Simulation summary

At the r2SCAN meta-GGA level, CsTm(SO4)2 [No. 164] shows a formation enthalpy of -2.28 eV/atom.
According to r2SCAN meta-GGA, Sr3MnN3 [No. 176] has a density ρ of 4.49 g/cm^3, a decomposition energy (negative if stable) of -24 meV atom⁻¹, a cohesive energy of 4.16 eV/atom and a DOS(EF) of 0.47 per eV per atom.
According to r2SCAN meta-GGA, LaAgO2 [P21/c] has an electron density-of-states effective mass of 0.80 m_0, a minimum directional electron effective mass of 0.70 m_0, an effective electron mass mn* in the direction of largest mass of 1.03 m_0, a splitting between the lowest and next conduction bands at the conduction band minimum of 1.83 eV, a hole DOS mass of 1.28 m_0 and an effective hole mass mh* along the direction of smallest mass of 0.77 m_0.
At the DFT (PBE) level, LaRu2P2 [No. 139] (remark: doubtful: it includes the strain energy of another functional's geometry) shows a formation enthalpy of -1.00 eV/atom.
According to r2SCAN meta-GGA, LiV2Cl6 [No. 58] has a density ρ of 2.91 g/cm^3, a decomposition energy (negative if stable) of 14 meV atom⁻¹, a cohesive energy of 3.83 eV/atom and a DOS(EF) of 0.32 per eV per atom.
According to HSE06+D3, SnGeI4 [No. 6] has a calculated band-gap energy of 1.33 eV.
According to r2SCAN meta-GGA, Zr2HI3Br3 [No. 38] has a signed spin polarisation of the current (majority +, minority −) of 0.0 %, a minimum plasma frequency over all directions of 0.09 eV, a largest r2SCAN plasma frequency ωp over all directions of 2.93 eV, a product of bulk resistivity and electron mean free path of 83.6 10⁻¹⁶ Ω m², a ρ0λ along the optimal transport axis of 28.0 10⁻¹⁶ Ω m² and a root mean square Fermi velocity of 4.91 10⁵ m/s.
According to r2SCAN, harmonic, α-AgGaO2 has a r2SCAN first phonon gap ω_top/ω_bottom (no gap = 1) of 1.03, a highest lattice vibrational frequency from the r2SCAN meta-GGA of 700 1/cm, a r2SCAN wavenumber of the lowest Γ-point optical phonon (negative when imaginary) of 81 1/cm, a centroid of the Ag-projected phonon DOS calculated with r2SCAN of 126 1/cm, a one-dimensional root-mean-square displacement of silver at 298 K from r2SCAN of 0.088 Å and a one-dimensional root-mean-square displacement of silver at 0 K from r2SCAN of 0.0391 Å.
At the r2SCAN meta-GGA level, K3Ta3O6(BO3)2 [No. 189] shows a maximum electromechanical coupling coefficient k_t² of 0.2 %, a maximum longitudinal piezoelectric strain coefficient of 1.7 pC/N, a maximum longitudinal piezoelectric stress coefficient of 0.36 C/m², a largest thin-film transverse piezoelectric coefficient e31,f of 0.49 C/m², a maximum longitudinal piezoelectric voltage coefficient of 9.6 mV m/N and a maximum energy harvesting figure of merit e31,f²/ε of 1.3 GPa.
According to DFT (PBEsol), RuCuAl2 [No. 123] has an elastic stiffness c13 of 125.0 GPa, an elastic stiffness c33 of 255.5 GPa, an elastic stiffness c44 of 108.7 GPa, a Drude plasma energy ħω_p averaged over directions of 5.593 eV, an ab-plane unscreened plasma frequency of 5.879 eV and a free-carrier plasma energy in the c direction of 4.972 eV.
At the r2SCAN+rVV10, for the best-conducting or the mean polarisation level, NaAcBi2Te [No. 129] (wavelength: 633, thickness: 10) shows an energy of the first plasmon for the polarisation of highest conductivity or averaged over polarisations of 13.30 eV.
At the strained cells' levels (r2SCAN, without spin-orbit coupling) level, ZnBe2S3 [No. 36] shows a DP constant for holes of 2.1 eV.
At the VASP (PBEsol with hybrid band edges) level, SnSe doped to 10^18.5 cm⁻³ with potassium and grown at 360 °C with the anion chemical potential a fraction 1 of the way from the anion-poor to the anion-rich limit (remark: in holes, at the solubility limit) shows a log10 of the doping limit per cubic centimeter of 18.78.
According to DFT (PBE), ScAgC2 [No. 129] has a mean atomic volume of 13.0 Å3/atom.
At the GFN1-xTB (tight binding) level, SiGe [No. 164] shows a mean atomic volume of 23.1 Å3/atom.
At the r2SCAN+rVV10 level, Li2ZnCl4 [No. 31] shows a mean atomic volume of 22.3 Å3/atom. Experiment gives Li2ZnCl4 (Fd-3m) a volume of 19.77 Å³/atom (diffraction).